Calculations on cubic perovskite RbTaO$_{3}$ with r2SCAN meta-GGA yield a volume of 13 Å³ per atom. As measured, RbTaO3 (C2/m) has a volume of 16.53 Å³/atom (diffraction). With DFT (PBEsol), we obtain for Zr$_{2}$Mo$_{2}$CN$_{3}$ (Imm2, no. 44) (+0.5% [010] uniaxial strain) a volume of 11 Å³ per atom. Calculations on GaV$_{3}$O$_{8}$ (Cm, no. 8) with HSE06 hybrid DFT yield a volume of 11 Å³ per atom. With r2SCAN+SOC, we obtain for La2GeSi (Pmc21) a volume of 26 Å³ per atom. Calculations on AlTiS$_{3}$ (C2/m, no. 12) with r2SCAN+rVV10 yield a volume of 18 Å³ per atom. With PET-OMat-S+D3(BJ) (machine-learned potential), we obtain for In$_{2}$S$_{3}$ (R$\bar{3}$c, no. 167) a volume of 22 Å³ per atom. When In2S3 (R-3c) is measured, the volume is 21.83 Å³/atom (diffraction). With AM05, we obtain for BaNbS3 (Pm-3m) (+1% biaxial strain in the (001) plane) a volume of 23 Å³ per atom. With r2SCAN+rVV10, we obtain for YZrAsS5 (P21) a volume of 21 Å³ per atom. With DFT (PBEsol), we obtain for ScRuZn$_{5}$ (P4/mmm, no. 123) (biaxially strained by -1.2% in the (001) plane) a volume of 16 Å³ per atom. Calculations on TlOsOBr4 (C2/m) with r2SCAN+rVV10 yield a volume of 24 Å³ per atom. Calculations on TlNiAlF$_{6}$ (P312, no. 149) (biaxially strained by +2.4% in the (0001) plane) with HSE06 hybrid DFT yield a volume of 16 Å³ per atom. With HSE06+D3, we obtain for BaSiSb2 (I-42d) a volume of 31 Å³ per atom.